crystal & symmetry & case & observed & theory & remark & result \\
\hline
ZnAl2O4 spinel & Fd-3m & - & volume 9.44 Å³/atom (diffraction) & SCAN+rVV10 & - & atomic volume 9.3 Å3/atom \\
YZn2 & #227 & - & - & r2SCAN & - & reflection dip wavelength λ_dip 410 nm; reflectance at the dip 33 % \\
Y2O(CN2)2 & C2/c & at 300 K & - & r2SCAN & - & third- to second-order force ratio F3/F2 in percent at classical thermal displacements 15; % of heat-carrying phonon scattering from 4ph processes 6; percentage of κ_lat carried by phonon coherences 8 \\
ordered Mg0.75Hg0.25Se & #215 & selenium-on-mercury antisite defect (Se_Hg) & - & HSE06 & further charges may be stable & trap level Et − Ev (+2/+1) 0.45 eV; trap depth Ec − Et (+2/+1) 1.88 eV; trap level Et − Ev (+1/0) 0.75 eV; trap depth Ec − Et (+1/0) 1.58 eV; trap level Et − Ev (0/-2) 2.08 eV; trap depth Ec − Et (0/-2) 0.25 eV \\
Mo3Rh5 & #38 & - & - & r2SCAN & - & g(EF) 0.82 per eV per atom \\
NaCaP & #216 & - & - & LDA & - & atomic volume 24.2 Å3/atom \\
Mg2HfZrRh4 & #123 & - & - & r2SCAN & - & C_abs/V of a small sphere in water (400–700 nm) 19 μm²/μm³; C_abs/V of a small sphere in water (700–1350 nm) 4.7 μm²/μm³ \\
rutile iron(II) fluoride & - & - & C33 173.2 GPa (298 K) & PBEsol & - & C33 147 GPa; C44 102 GPa; C66 35.0 GPa \\
Ba6PdAg & P-31c & (10-11) surface, ending in Ba over Ba, Ba, Ag and Pd and, on the other side, ending in Ba over Ba, Ba and Pd & - & r2SCAN & - & average surface energy 0.41 J/m^2; mean direction-averaged surface stress (tensile positive) 0.2 N/m \\
NbVTe4 & #10 & - & - & r2SCAN+rVV10 & - & bulk elastic modulus 31 GPa \\
AlGeTe & #166 & - & - & evGW0 from r2SCAN & - & minimum direct band gap (evGW0) 1.45 eV \\
amorphous TiNbLaOx (Ti:Nb:La = 50:32:18) & - & - & - & r2SCAN+rVV10 & a learned potential made the glass; this method failed its lab check; its conductivities tend to be low & harmonic Allen-Feldman heat conductivity at 300 K 0.889 W/(m K); Dth at 300 K 0.376 mm²/s \\